First-principles data

PBEsol gives Li3TaO4 in C2/m (-1% biaxial strain parallel to (001)) a unit-cell edge length a of 9.702 Å, a b lattice parameter of 3.004 Å, a c-axis lattice parameter of 5.127 Å, a ρ of 6.034 g/cc, a mean NN distance of 1.990 Å and a shortest Ta–neighbor distance in the first coordination shell of 1.945 Å. r²SCAN+D3(BJ) predicts that C3H6N8 in P-1 (at a pressure of 2 GPa) has a unit-cell edge length a of 6.004 Å, a ρ of 1.945 g/cc, a mean NN distance of 1.165 Å, a shortest N–neighbor distance in the first coordination shell of 1.013 Å, a maximum distance from N to its first-shell neighbors of 1.418 Å and a relative volume variation of -7.058 %. r2SCAN predicts that In2Ga2AlSb5 in C2221 (+0.5% biaxial strain in the (001) plane) has a unit-cell edge length a of 6.342 Å, a b lattice parameter of 31.76 Å, a c-axis lattice parameter of 6.276 Å, a ρ of 5.280 g/cc, a mean NN distance of 2.709 Å and a shortest Al–neighbor distance in the first coordination shell of 2.674 Å. HSE06 gives Ge-site Si in Sr2GeO4 in P2_1/c (1 out of 4) a unit-cell edge length a of 5.821 Å, a b lattice parameter of 7.188 Å, a c-axis lattice parameter of 11.09 Å, a mean distance between the dopant and its 4 nearest neighbours of 1.641 Å and a ΔV_atom/V_atom of -1.476 %. r2SCAN gives MoCoNi2Si5 in Imm2 (+1% biaxial strain in the (100) plane) a unit-cell edge length a of 3.762 Å, a b lattice parameter of 3.827 Å, a c-axis lattice parameter of 16.84 Å, a ρ of 5.652 g/cc, a mean NN distance of 2.323 Å and a shortest Co–neighbor distance in the first coordination shell of 2.292 Å. r2SCAN gives Sn8Si7C in R3m (at a pressure of 1 GPa) a unit-cell edge length a of 4.147 Å, a c-axis lattice parameter of 81.89 Å, a ρ of 4.731 g/cc, a mean NN distance of 2.469 Å, a shortest Si–neighbor distance in the first coordination shell of 2.331 Å and a maximum distance from Si to its first-shell neighbors of 2.612 Å. rVV10 predicts that Re2C in P6_3/mmc has a unit-cell edge length a of 2.883 Å and a c-axis lattice parameter of 9.979 Å. Measurements on it find a = 2.842, c = 9.858 Å (powder XRD). PBEsol gives RuCo4In3 in P4/mmm a unit-cell edge length a of 3.016 Å, a c-axis lattice parameter of 12.32 Å, a ρ of 10.09 g/cc, a mean NN distance of 2.606 Å and a mean bond length at the In site for 12-fold coordination of 2.783 Å. r2SCAN predicts that Ti2ZnN in C2/m has a unit-cell edge length a of 5.184 Å, a b lattice parameter of 2.996 Å, a c-axis lattice parameter of 6.876 Å, a ρ of 5.628 g/cc, a mean NN distance of 2.248 Å and a mean bond length at the Ti site for 3-fold coordination of 2.070 Å. rev-vdW-DF2 gives pyrochlore La2Hf2O7 in Fd-3m a unit-cell edge length a of 10.773 Å. Experimentally, it has a = 10.764 Å (pyrochlore, powder, calcined at 1300 °C, synchrotron XRD). HSE06 gives ordered Al0.5Ga0.5PO4 in C2 a unit-cell edge length a of 7.188 Å, a b lattice parameter of 7.174 Å, a c-axis lattice parameter of 7.078 Å, a ρ of 2.608 g/cc, a mean NN distance of 1.567 Å and an angle β between the conventional lattice vectors a and c of 90.48 °. HSE06 gives BAlAs2 in Pmm2 (+3% biaxial strain parallel to (001)) a unit-cell edge length a of 3.770 Å, a b lattice parameter of 11.70 Å, a c-axis lattice parameter of 5.042 Å, a ρ of 4.204 g/cc, a mean NN distance of 2.210 Å and a shortest As–neighbor distance in the first coordination shell of 2.104 Å. r2SCAN predicts that Hg3ZnSeTe3 in Pmm2 (+2.4% biaxial strain in the (001) plane) has a unit-cell edge length a of 4.600 Å, a b lattice parameter of 9.201 Å, a c-axis lattice parameter of 6.160 Å, a ρ of 7.190 g/cc, a mean NN distance of 2.686 Å and a shortest Zn–neighbor distance in the first coordination shell of 2.653 Å. vdW-DF-cx gives Ba2YGaTe5 in Cmc2_1 a unit-cell edge length a of 4.454 Å, a b lattice parameter of 19.962 Å and a c-axis lattice parameter of 13.908 Å. In experiments on it, a = 4.441, b = 20.035, c = 14.053 Å (153 K, diffraction, on the paper's own axes). r²SCAN+D3(BJ) gives SnPt4S10 in C2/m (at a pressure of 3 GPa) a unit-cell edge length a of 20.92 Å, a b lattice parameter of 3.563 Å, a c-axis lattice parameter of 7.942 Å, a ρ of 7.404 g/cc, a mean NN distance of 2.390 Å and a shortest S–neighbor distance in the first coordination shell of 2.377 Å. r2SCAN predicts that Ni2In3 in P-3m1 has a unit-cell edge length a of 4.374 Å, a c-axis lattice parameter of 5.310 Å, a ρ of 8.718 g/cc and a mean NN distance of 2.628 Å. Experiment gives Ni2In3 (P-3m1) a = 4.39, c = 5.3 Å (δ', D5_13).